Computed values

Q: What does r²SCAN give for As2Ni4Ti (No. 136)?
A: The DOS at the Fermi level is 0.70 per eV per atom.

Q: What does r2SCAN+rVV10 give for C8H6N4 (No. 2)?
A: The effective hole mass 16° away from the [1−1−1] direction is 7.0 m_0, the effective hole mass 21° away from the [111] direction is 8.5 m_0 and the effective hole mass 4° away from the [01−1] direction is 41 m_0.

Q: What does r²SCAN give for LaYO3 (Ibca) (at 300 K)?
A: The median mean free path (MFP) of heat-conducting phonons is 83 nm, the median vg (heat carriers) is 2.9 km s⁻¹ and the median relaxation time τ of the heat carriers is 25 ps.

Task: estimate the r2SCAN+U result for Mo2O3(PO4)2 (Fmm2).
Answer: volume 13.7 Å³/atom
Measurements on Mo2O3(PO4)2 (Pnma) find a volume of 13.79 Å³/atom (diffraction).

Task: estimate the HSE06 result for NbPd8V (No. 65).
Answer: ΔHf -0.26 eV per atom

Q: What does HSE06 give for AlBi3Te6 (No. 36)?
A: The calculated bandgap is 0.79 eV.

Q: What does HSE06 give for KVN2 (Fd-3m)?
A: The calculated min. direct gap is 1.314 eV, the Hill shear modulus is 37.53 GPa, the E_Hill is 101.9 GPa, the stiffness matrix element C11 is 148.4 GPa, the stiffness matrix element C12 is 104.7 GPa and the stiffness matrix element C44 is 53.90 GPa.

Q: What does rev-vdW-DF2 give for Mn2CoS2O4 (Cm) (+1.6% uniaxial strain along [010], other dimensions held)?
A: The D(E) averaged from about 0.2 eV below to about 0.2 eV above EF is 0.393 states/eV per atom, the spin polarization P close to the Fermi level is 72.90 % and the maximum local spin moment is 2.785 μ_B.

Q: What does r²SCAN give for Ag2AlBO4 (No. 82)?
A: The second-order elastic constant C11 is 239 GPa, the second-order elastic constant C12 is 113 GPa, the second-order elastic constant C13 is 137 GPa, the second-order elastic constant C33 is 185 GPa, the second-order elastic constant C44 is 52.8 GPa and the second-order elastic constant C66 is 41.9 GPa.

Q: What does r2SCAN+rVV10 shifted to the HSE06 gap give for C9H7I2Mo (No. 2)?
A: The RI at 589 nm (vibration direction 35° from a) is 2.15, the index of refraction at 47° to the b-axis for a wavelength of 589 nm is 2.17 and the n (λ = 589 nm, E at 50° to c) is 2.39.

Q: What does r2SCAN+rVV10 give for CdSe6Tl2U2 (No. 12)?
A: The volume is 30.6 Å³/atom.

Q: What does r2SCAN with HSE06 band edges give for N(O) in triclinic BiNbO4 (2i, frac. coords. 0.42 0.45 0.23, growth conditions minimizing the defect's E_form)?
A: The formation energy for EF in the middle of the band gap is 2.63 eV.

Task: estimate the r²SCAN result for AuMg2N (No. 166).
Answer: density of states at the Fermi level with spin-orbit coupling 0.17 per eV per atom

Q: What does r²SCAN give for CrPt8 (No. 139)?
A: The density of states at the Fermi level with spin-orbit coupling is 1.44 per eV per atom and the cohesive energy with SOC is 5.12 eV per atom.

Task: estimate the r²SCAN result for FO7Sb3 (No. 65).
Answer: bulk modulus 208 GPa

Task: estimate the r2SCAN+rVV10 result for Bi3S8Tl4Tm (No. 166).
Answer: DOS effective mass md* of the conduction band 0.20 m_0, NC (300 K) 2.2e+18 cm^-3, energy distance from the lowest conduction band to the next 0.27 eV, valence-band hole effective mass 0.37 m_0, valence band DOS mass 0.34 m_0 and effective density of states in the valence band at 300 K 4.9e+18 cm^-3

Task: estimate the r2SCAN+SOC result for CaGePtSi2 (No. 107).
Answer: D(E) averaged from about 0.2 eV below to about 0.2 eV above EF 0.250 states/eV per atom

Task: estimate the PBEsol result for the (110) facet of PdTa (No. 129) (7.0-Å-thick slab).
Answer: electron work function 4.59 eV

Q: What does r2SCAN+rVV10 give for a Ga(010) coating on PtSi(011) (remark: this method failed its lab check)?
A: The ideal work of separation is 1.93 J/m² and the work of adhesion (limited to the metal's work of cohesion) is 1.93 J/m².

Task: estimate the r²SCAN result for F3MgTl (No. 221).
Answer: ΔHf -3.07 eV per atom

Task: estimate the r²SCAN result for AgKO2 (No. 47).
Answer: ΔHf -0.78 eV per atom

Task: estimate the PBEsol result for CdZnGe2Bi4 (I-4) (remark: without LO-TO splitting).
Answer: highest optical phonon frequency at Γ 185 cm^-1

Task: estimate the r²SCAN result for Pd5SbTe (No. 123).
Answer: absorption cross section per unit volume of a small sphere in water from 400 to 700 nm 23 μm²/μm³ and absorption cross section per unit volume of a small sphere in water from 700 to 1350 nm 6.9 μm²/μm³

Q: What does r2SCAN+rVV10 with HSE06 band edges give for the rhombohedral KPrO2(0001)/rhombohedral InSe(0001) heterointerface (remark: 4f levels left out)?
A: The ΔEv (film relative to the substrate) is 0.82 eV and the ΔEc (film relative to the substrate) is 4.72 eV.